At the DFT (PBEsol) level, BN (F$\bar{4}$3m) shows a mean κ$_{lat}$ (T = 300 K) of 899.8 W m-1 K-1 and an orientation-averaged phonon thermal conductivity at room temperature for isotopically pure material of 1903 W m-1 K-1. As measured, it has a thermal conductivity of 6 W/(cm K), or 600 W/(m K) (cubic, polycrystal).

At the PET-MAD-S 1.6 (machine-learned potential) level, AlB$_2$N$_2$P (I$\bar{4}$m2) (-3.6% [100] uniaxial strain) shows a mean κ$_{lat}$ (T = 300 K) of 69.99 W m-1 K-1, a lattice thermal conductivity perpendicular to the c axis at room temperature of 77.11 W m-1 K-1, a c-axis component of the lattice thermal conductivity tensor at room temperature of 55.75 W m-1 K-1 and an orientation-averaged phonon thermal conductivity at room temperature for isotopically pure material of 72.53 W m-1 K-1.

According to PET-OMAD-S (machine-learned potential), vacancy-ordered double perovskite Cs2SnCl6 (Fm-3m) (at 3 GPa) has a mean κ$_{lat}$ (T = 300 K) of 1.023 W m-1 K-1 and an orientation-averaged phonon thermal conductivity at room temperature for isotopically pure material of 1.029 W m-1 K-1.

According to PET-OMAD-S (machine-learned potential), zinc-blende BeS (F$\bar{4}$3m) has a mean κ$_{lat}$ (T = 300 K) of 202.3 W m-1 K-1 and an orientation-averaged phonon thermal conductivity at room temperature for isotopically pure material of 224.5 W m-1 K-1.

At the PET-OMAD-S (machine-learned potential) level, zinc-blende CdSe (F$\bar{4}$3m) shows a mean κ$_{lat}$ (T = 300 K) of 9.213 W m-1 K-1 and an orientation-averaged phonon thermal conductivity at room temperature for isotopically pure material of 9.539 W m-1 K-1. As measured, CdSe (wurtzite, P63mc) has a thermal conductivity of 6.2 W/(m K) (single crystal).

At the PET-OMat-S (machine-learned potential) level, rock-salt MgS (Fm-3m) (-1% biaxial strain in the (001) plane) shows a mean κ$_{lat}$ (T = 300 K) of 16.91 W m-1 K-1, a lattice thermal conductivity perpendicular to the c axis at room temperature of 17.59 W m-1 K-1, a c-axis component of the lattice thermal conductivity tensor at room temperature of 15.55 W m-1 K-1 and an orientation-averaged phonon thermal conductivity at room temperature for isotopically pure material of 17.68 W m-1 K-1.

At the PET-OMat-S (machine-learned potential) level, Al$_2$BP$_3$ (P3m1) ((0001) biaxial strain, ε = -2.4%) shows a mean κ$_{lat}$ (T = 300 K) of 38.31 W m-1 K-1, a lattice thermal conductivity perpendicular to the c axis at room temperature of 39.84 W m-1 K-1, a c-axis component of the lattice thermal conductivity tensor at room temperature of 35.25 W m-1 K-1 and an orientation-averaged phonon thermal conductivity at room temperature for isotopically pure material of 38.51 W m-1 K-1.

According to PET-OMAD-S (machine-learned potential), zinc-blende AlP has a mean κ$_{lat}$ (T = 300 K) of 85.72 W m-1 K-1 and an orientation-averaged phonon thermal conductivity at room temperature for isotopically pure material of 85.72 W m-1 K-1. In the lab, AlP (F-43m) shows a thermal conductivity of 92 W/(m K) (cubic).

At the PET-OMAD-S (machine-learned potential) level, SiC (P3m1) (-2% [1$\bar{1}$00] uniaxial strain) shows a mean κ$_{lat}$ (T = 300 K) of 319.0 W m-1 K-1, a lattice thermal conductivity perpendicular to the c axis at room temperature of 370.0 W m-1 K-1, a c-axis component of the lattice thermal conductivity tensor at room temperature of 217.1 W m-1 K-1 and an orientation-averaged phonon thermal conductivity at room temperature for isotopically pure material of 359.7 W m-1 K-1. In experiments on SiC (6H, P63mc), the thermal conductivity is 4.9 W/(cm K) (293 K, doping 1e17 cm-3). In experiments on unstrained SiC (4H, P63mc), the thermal conductivity is 345 W/(m K) (single crystal, along c, 300 K, semi-insulating). In experiments on unstrained SiC (α, P63mc), the thermal conductivity is 490 W/(m K) (in the basal plane).

According to PET-MAD-S 1.6 (machine-learned potential), zinc-blende ZnS (-1% [111] uniaxial strain) has a mean κ$_{lat}$ (T = 300 K) of 44.54 W m-1 K-1, a lattice thermal conductivity perpendicular to the c axis at room temperature of 46.04 W m-1 K-1, a c-axis component of the lattice thermal conductivity tensor at room temperature of 41.55 W m-1 K-1 and an orientation-averaged phonon thermal conductivity at room temperature for isotopically pure material of 51.33 W m-1 K-1. Experiment gives unstrained ZnS (F-43m) a thermal conductivity of 27 W/(m K) (300 K). Experiment gives unstrained ZnS (cubic, F-43m) a thermal conductivity of 0.27 W/(cm K), or 27 W/(m K) (300 K). Experiment gives unstrained ZnS (zincblende, F-43m) a thermal conductivity of 0.264 W/(cm K), or 26.4 W/(m K) (273 K).

At the PET-OMAD-S+D3(BJ) (machine-learned potential) level, magnesium cadmium sulfide (MgCdS$_2$) (P3m1) (+3% [0001] uniaxial strain) shows a mean κ$_{lat}$ (T = 300 K) of 10.30 W m-1 K-1, a lattice thermal conductivity perpendicular to the c axis at room temperature of 10.96 W m-1 K-1, a c-axis component of the lattice thermal conductivity tensor at room temperature of 8.980 W m-1 K-1 and an orientation-averaged phonon thermal conductivity at room temperature for isotopically pure material of 10.61 W m-1 K-1.

According to PET-MAD-S 1.6 (machine-learned potential), Al$_2$PSb (P3m1) has a mean κ$_{lat}$ (T = 300 K) of 31.28 W m-1 K-1, a lattice thermal conductivity perpendicular to the c axis at room temperature of 34.68 W m-1 K-1, a c-axis component of the lattice thermal conductivity tensor at room temperature of 24.47 W m-1 K-1 and an orientation-averaged phonon thermal conductivity at room temperature for isotopically pure material of 31.85 W m-1 K-1.